Calculated properties

r²SCAN run on monoclinic Zr2(AsO4)2(SO4) in Cc, monoclinic finished: S 3p orbital occupancy per atom = 1.2, VBM-referenced center of mass of the occupied S 3p partial DOS = -6.41 eV, O 2p orbital occupancy per atom = 4.9, VBM-referenced center of mass of the occupied O 2p partial DOS = -2.30 eV
r2SCAN+rVV10 run on amorphous SiB0.591C2.5N0.455 (mass density 2.681 g cm⁻³) (remark: a learned potential made the glass) finished: E-modulus = 273 GPa, mean coordination = 3.52, average bond length = 1.686 angstrom, energy of formation = 0.170 eV atom⁻¹, p = -0.16 GPa
r²SCAN run on B3 beryllium telluride, +1.2% uniaxial strain along [110] finished: hole effective mass (harmonic mean over directions) = 0.293 m_e, E(ε) − E(0) = 1.066 meV per atom, uniaxial stress (tension positive) = 1.244 GPa
r²SCAN run on orthorhombic SmIrIn2 in Cmcm, orthorhombic finished: average volume per atom = 22 Å³ per atom
PBEsol + spin-orbit coupling run on hexagonal Hf3Cu4Ge2 in P-62m, hexagonal finished: electron-phonon coupling strength = 0.30, partial λ of the lowest three phonon branches relative to λ_tot = 20 %, T_c = 0.00 K, anisotropic T_c = 0.00 K, electronic heat capacity coefficient renormalised by electron-phonon coupling = 11 mJ/(K² mol of formula units), density of states at the Fermi level for both spins = 0.39 per eV per atom
HSE06 run on triclinic RbAg2OsBr8 in P-1, triclinic finished: theoretical minimum direct energy gap = 0.19 eV
r2SCAN+rVV10 run on CaSiSe3 in P21/c finished: distance to the convex hull = 76 meV per atom, cohesive energy per atom = 4.19 eV atom⁻¹, density = 3.61 g cm⁻³
PET-OMat-S (machine-learned potential) run on cubic LaCu4In in F-43m, cubic finished: G_H = 34.77 GPa, E_VRH = 91.66 GPa, C11 = 117.4 GPa, C12 = 67.31 GPa, C44 = 43.32 GPa, ν_VRH = 0.318
r2SCAN+rVV10 run on Mo (100) deposited on Mg2SiO4 (010) (remark: this method failed a lab check: work of separation) finished: work of separation = 1.67 J m⁻²
PET-OMat-S (machine-learned potential) run on tetragonal ZrMn2Al5 in I4/mmm, tetragonal finished: Debye temperature Θ_D from the average sound velocity = 537.0 K
r²SCAN run on orthorhombic AgCO2N3 in Pbcm, orthorhombic finished: E_f = 0.2 eV atom⁻¹
HSE06 run on Cu2Ag in P4/nmm finished: electronic density of states near the Fermi level (within about 0.2 eV) = 0.253 states/eV per atom
r2SCAN+rVV10 run on single-layer WSi2N4/Cu (100) finished: unrelaxed work of adhesion = 0.495 J m⁻², vertical separation d_z at the interface = 2.88 angstrom, contact work function = 4.60 eV, VL shift on addition of the two-dimensional layer = -1.05 eV
r²SCAN run on rhombohedral Zr2Ta2C3 in R-3m, rhombohedral finished: E_f = -0.9 eV atom⁻¹
r²SCAN run on NiZn2Al in P63/mmc finished: resistivity–mean free path product along the worst axis = 14.3 ×10⁻¹⁶ Ω m²
r2SCAN+U run on orthorhombic ZnCoPdO4 in Imma, orthorhombic finished: average phonon frequency ⟨ω⟩ = 357 1/cm, Debye temperature θ_D from the average phonon frequency = 685 K, max. phononic bandgap width = 0 1/cm, vibrational energy at 0 K = 66.4 meV per atom, c_V(298 K) = 0.454 J/g·K
phonons alone in r2SCAN, at 300 K run on orthorhombic Mg3B5C in Amm2, orthorhombic, spin-orbit: if heavy finished: ρ_ph(300 K) = 5.13 μΩ-cm, electronic mean free path ℓ at T = 300 K from r²SCAN, with any spin–orbit coupling correction included = 33.9 nm
LDA run on Sn5Ge4Si in Cm finished: electronic density of states near the Fermi level (within about 0.4 eV) = 0.087 states/eV per atom
HSE06 run on RbTl3U2S6 in C2/m finished: theoretical minimum direct energy gap = 1.93 eV
r²SCAN run on monoclinic Ga5Ge2Bi in C2/m, monoclinic finished: E_f = 0.1 eV atom⁻¹
r²SCAN run on tetragonal Hf4Co in I4/m, tetragonal finished: Co-projected spin moment magnitude from a calculation with spin-orbit coupling = 1.49 μ_B, net spin moment μ_S from a spin-orbit calculation = 1.49 μB per formula unit
r2SCAN+U run on monoclinic MnP2O8 in C2/c, monoclinic, at 600 K finished: median speed of the phonons responsible for heat conduction along the easiest heat-flow direction = 3.1 km/s, median phonon lifetime (heat-carrying modes, κ_max direction) = 3.2 ps
r²SCAN run on orthorhombic Ti5MoIr6 in Immm, orthorhombic finished: average Ti Bader charge = 1.55 e, average Mo Bader charge = 0.50 e, average Ir Bader charge = -1.37 e
r²SCAN run on tetragonal HfFe2Pd9 in P4/mmm, tetragonal, +1% biaxial strain in the (110) plane finished: net magnetization = 0.7 μB/atom
r²SCAN run on titanium dioxide(B) finished: B_0 = 199 GPa [measured: TiO2 (tetragonal): bulk modulus = 206 GPa (polycrystal, 293 K)]
r2SCAN+rVV10 run on amorphous Al57Si23Y20 oxide (remark: a learned potential made the glass) finished: density = 3.426 g cm⁻³, E-modulus = 110.515 GPa, mean cation coordination number = 4.722, average bond length = 1.915 angstrom, energy of formation = -3.279 eV atom⁻¹
HSE06 run on rhombohedral Sr3ZnPdO6 in R-3c, rhombohedral, Sr vacancy (V_{Sr}) finished: trap level E_t − E_v (-/0) = 0.59 eV, trap depth E_c − E_t (-/0) = 3.23 eV, trap level E_t − E_v (2-/-) = 0.76 eV, trap depth E_c − E_t (2-/-) = 3.07 eV
an optimally tuned hybrid with spin-orbit coupling run on monoclinic TlBaMg3V3O12 in C2/c, monoclinic finished: theoretical band gap E_g = 5.0 eV
r2SCAN+rVV10 run on P2TeS8 in C2/m finished: hole effective mass m_h* at 2° from [001] = 1.4 m_e, m* of holes at 2° from the normal to (100) = 4.1 m_e, effective mass of holes in the b direction = 9.1 m_e
AM05 run on orthorhombic Co2NiCuAl2In2 in Pmm2, orthorhombic, 1 + 1 superlattice finished: electronic density of states near the Fermi level (within about 0.4 eV) = 0.536 states/eV per atom, spin polarization ratio near the Fermi energy = -1.98 %, largest atomic spin magnetic moment = 0.180 μ_B
HSE06 run on YAB (YAl3B4O12) in R32, rhombohedral finished: theoretical band gap E_g = 7.4 eV [measured: optical gap = 7.29 eV (vacuum-ultraviolet transmission cutoff)]
r²SCAN run on tetragonal CsTl2NbTe4 in I-42m, tetragonal finished: theoretical band gap E_g = 1.8 eV